Simulation summary

[DFT (LDA)] ordered Hf0.5Zr0.5SeTe (Pm, monoclinic): DOS within ~0.2 eV of E_F = 0.231 states/eV per atom
[DFT-PBE] Ga1 Sc6 Te2 (P-62m, hexagonal): DOS within ~0.2 eV of E_F = 1.178 states/eV per atom
[DFT-PBEsol] A15 V3Ge: DOS within ~0.2 eV of E_F = 1.468 states/eV per atom
[DFT (LDA)] γ''-NbNi3 (I4/mmm, tetragonal): DOS within ~0.2 eV of E_F = 0.399 states/eV per atom, ⟨v_F⟩ = 4.184 10⁵ m/s
[rev-vdW-DF2] WVSeTe3 (P3m1), on the lattice of WMoSeTe3 (remark: doubtful): DOS within ~0.2 eV of E_F = 0.331 states/eV per atom, spin polarization near E_F = -38.43 %
[WC] Al3 N2 P1 (P3m1, trigonal): DOS within ~0.2 eV of E_F = 0.122 states/eV per atom
[DFT-PBEsol] L1₁-ordered PtCu: DOS within ~0.2 eV of E_F = 0.419 states/eV per atom, ⟨v_F⟩ = 7.490 10⁵ m/s
[DFT-PBE] delta-HfN: DOS within ~0.2 eV of E_F = 0.304 states/eV per atom, ⟨v_F⟩ = 10.90 10⁵ m/s
[DFT (LDA)] rutile IrO2, +2.4% biaxial strain in the (001) plane: DOS within ~0.2 eV of E_F = 0.504 states/eV per atom, strain-induced change in total energy = 18.09 meV per atom, mean in-plane normal stress in the tension-positive convention = 11.20 GPa
[DFT-r2SCAN] Mo2 Nb1 W1 (P2/m, monoclinic), on the lattice of TaNbMo2: DOS within ~0.2 eV of E_F = 0.429 states/eV per atom, ⟨v_F⟩ = 7.424 10⁵ m/s, Drude plasma energy ħω_p averaged over directions = 6.865 eV, direction-averaged ρλ = 9.485 10⁻¹⁶ Ω m²
[DFT-PBEsol] B11 ZrAg, +3.6% uniaxial strain along [110], other dimensions held: DOS within ~0.2 eV of E_F = 0.580 states/eV per atom, ⟨v_F⟩ = 4.600 10⁵ m/s, Drude plasma energy ħω_p averaged over directions = 4.403 eV, direction-averaged ρλ = 13.20 10⁻¹⁶ Ω m², strain-induced change in total energy = 14.99 meV per atom, uniaxial stress (tension positive) = 6.536 GPa
[RPBE] Nb (Im-3m), at 15 GPa: DOS within ~0.2 eV of E_F = 1.352 states/eV per atom, ⟨v_F⟩ = 6.173 10⁵ m/s
[DFT-r2SCAN] Ni2 Si1 (I4/mmm, tetragonal), on the lattice of Pt2Si: DOS within ~0.2 eV of E_F = 0.618 states/eV per atom, ⟨v_F⟩ = 4.884 10⁵ m/s, maximum local spin moment = 0.000 Bohr magnetons
[WC] TiAu2Al (Fm-3m), on the lattice of ScAu2Al: DOS within ~0.2 eV of E_F = 0.611 states/eV per atom
[DFT-r2SCAN] MoP (P-6m2), at 4 GPa: DOS within ~0.2 eV of E_F = 0.359 states/eV per atom, ⟨v_F⟩ = 6.579 10⁵ m/s, Drude plasma energy ħω_p averaged over directions = 5.599 eV, ħω_p,ab = 5.274 eV, free-carrier plasma energy in the c direction = 6.199 eV, direction-averaged ρλ = 11.34 10⁻¹⁶ Ω m²
[r2SCAN+D3(BJ)-ATM] N2 Si1 Ta1 (P3m1, trigonal): DOS within ~0.2 eV of E_F = 0.664 states/eV per atom, ⟨v_F⟩ = 2.110 10⁵ m/s, Drude plasma energy ħω_p averaged over directions = 3.138 eV, ħω_p,ab = 3.722 eV, free-carrier plasma energy in the c direction = 1.352 eV, direction-averaged ρλ = 12.14 10⁻¹⁶ Ω m²
[DFT-PBEsol] cubic ReO3, -1.5% uniaxial strain along [110] (remark: doubtful): DOS within ~0.2 eV of E_F = 0.216 states/eV per atom
[DFT-r2SCAN] WNbC2 (P-6m2): DOS within ~0.2 eV of E_F = 0.492 states/eV per atom, ⟨v_F⟩ = 3.796 10⁵ m/s, Drude plasma energy ħω_p averaged over directions = 4.489 eV, ħω_p,ab = 5.229 eV, free-carrier plasma energy in the c direction = 2.405 eV, direction-averaged ρλ = 11.03 10⁻¹⁶ Ω m²
[PBE+D3(BJ)] InGaSe3 (R3m), sheet, 3 layers: DOS within ~0.2 eV of E_F = 0.081 states/eV per atom
[DFT-r2SCAN] MoSi2-type Ti2Pd (I4/mmm): DOS within ~0.2 eV of E_F = 0.588 states/eV per atom, ⟨v_F⟩ = 4.475 10⁵ m/s, Drude plasma energy ħω_p averaged over directions = 4.574 eV, ħω_p,ab = 4.851 eV, free-carrier plasma energy in the c direction = 3.961 eV, direction-averaged ρλ = 11.31 10⁻¹⁶ Ω m²
[DFT-PBEsol] Au1 Ge1 La1 (P6_3mc, hexagonal), at 0.5 GPa (remark: doubtful): DOS within ~0.2 eV of E_F = 0.174 states/eV per atom
[DFT (LDA)] B6 La1 (Pm-3m, cubic): DOS within ~0.2 eV of E_F = 0.132 states/eV per atom
[BLYP] Cu3Au-type HfRh3: DOS within ~0.2 eV of E_F = 0.862 states/eV per atom, ⟨v_F⟩ = 4.473 10⁵ m/s
[DFT-PBE] Al1 Ba1 Ge1 (I4_1md, tetragonal): DOS within ~0.2 eV of E_F = 0.643 states/eV per atom
[DFT-PBEsol] ordered Hf0.75Zr0.25N (Pm-3m, cubic), on the lattice of Hf3TiN4: DOS within ~0.2 eV of E_F = 0.294 states/eV per atom
[DFT-PBEsol] Ag1 Li1 (P-6m2, hexagonal), on the lattice of LiPt: DOS within ~0.2 eV of E_F = 0.308 states/eV per atom, ⟨v_F⟩ = 9.792 10⁵ m/s, Drude plasma energy ħω_p averaged over directions = 7.950 eV, ħω_p,ab = 8.312 eV, free-carrier plasma energy in the c direction = 7.169 eV, direction-averaged ρλ = 8.272 10⁻¹⁶ Ω m²
[DFT-PBEsol] δ-TiN: DOS within ~0.2 eV of E_F = 0.401 states/eV per atom, ⟨v_F⟩ = 7.362 10⁵ m/s, Drude plasma energy ħω_p averaged over directions = 7.923 eV, direction-averaged ρλ = 5.941 10⁻¹⁶ Ω m²; vs measured: plasma energy 7 eV
[LDA (VWN)] C1 Cd2 (Fm-3m, cubic): DOS within ~0.2 eV of E_F = 0.131 states/eV per atom
[DFT-PBEsol] B2 CaCd: DOS within ~0.2 eV of E_F = 0.653 states/eV per atom, ⟨v_F⟩ = 6.995 10⁵ m/s, polycrystalline shear modulus in the Voigt-Reuss-Hill approximation = 21.32 GPa, Young's modulus (Voigt–Reuss–Hill average) = 53.45 GPa, c11 = 51.08 GPa, c12 = 28.65 GPa
[DFT-PBEsol] K (Im-3m, cubic): DOS within ~0.2 eV of E_F = 0.747 states/eV per atom, ⟨v_F⟩ = 8.189 10⁵ m/s, polycrystalline shear modulus in the Voigt-Reuss-Hill approximation = 1.29 GPa, Young's modulus (Voigt–Reuss–Hill average) = 3.46 GPa, c11 = 4.19 GPa, c12 = 3.49 GPa; vs measured: shear modulus 1.3 GPa (bcc), Young's modulus 3.5 GPa, C11 3.7 GPa (cubic, single crystal, 295 K), C12 3.15 GPa (single crystal)
[DFT (LDA)] C54 TiSi2 (Fddd), -0.75% uniaxial strain along [010]: DOS within ~0.2 eV of E_F = 0.352 states/eV per atom, strain-induced change in total energy = 0.890 meV per atom, uniaxial stress (tension positive) = -2.705 GPa
[DFT-PBEsol] alpha-NiS: DOS within ~0.2 eV of E_F = 0.613 states/eV per atom, polycrystalline shear modulus in the Voigt-Reuss-Hill approximation = 22.78 GPa, Young's modulus (Voigt–Reuss–Hill average) = 65.26 GPa, c11 = 207.9 GPa, c12 = 157.3 GPa, c13 = 116.8 GPa